crystal, symmetry, system, expt., functional, computed VBM–CBM gap [eV]
Mg2Ir2Ga3, C2/m, -, -, vdW-DF-C09, 0.0
Ra2AuO3(001), Immm, 6.7 Å thin film, -, HSE06, 0.0
HfFe2, Fd-3m, -, -, MS-B86bl, 0.0
In2SeSH2, P1, (1+1) SL, -, M05, 3.3
AlN, -, at the r2SCAN geometry, "band gap = 6.2 eV (wurtzite, 300 K, direct)", r2SCAN0, 6.7
Li4PbMnO6, C2, -, -, HSE06, 3.9
body-centered tetragonal Ga(101), -, 9.5 Å thin film, "bulk Ga (Cmce): band gap = 0 eV (a metal, no gap)", LDA, 0.0
GeSi3, P2/m, -, -, M11-L, 0.7
Lu6Ni16Ge7, Fm-3m, -, -, r2SCAN, 0.0
Sr2Au3Ag4, Fmmm, +0.75% [001] uniaxial strain, -, r2SCAN, 0.0
Mn3ZnS2Te2, Pm, sheared by +1.2% between the [001] and [010] axes, -, HLE16, 1.9
Ca2TiMoO6, P-1, -, -, HSE06, 1.5
Th2N2S, P-3m1, -, -, HSE06, 2.4
cubic perovskite KMnF3, Pm-3m, -, -, GW (G₀W₀@r2SCAN), 6.4
Pd7InGe2(100), I4/mmm, 6.0 Å thin film, -, HSE06, 0.0
Sc2V2O7, Fd-3m, -, -, HSE06, 2.2
BaMnIrO6, P312, -, -, HSE06, 1.7
Fe2NbSn, Fm-3m, -, -, r2SCAN, 0.0
orthorhombic perovskite NaSbO3, -, -, "NaSbO3 (ilmenite, R-3): band gap = 3.6 eV", r2SCAN, 2.1
Rb3Hf2I7, C2/c, -, -, HSE06, 1.2
Ba7Ru2O12, P21, -, -, HSE06, 2.8
Mg4Ag3Ge, R-3m, -, -, r2SCAN, 0.0
SnTeI6, C2/m, -, -, r2SCAN+rVV10, 0.0
PbY2TiTa2O12, P-1, -, -, r2SCAN, 2.7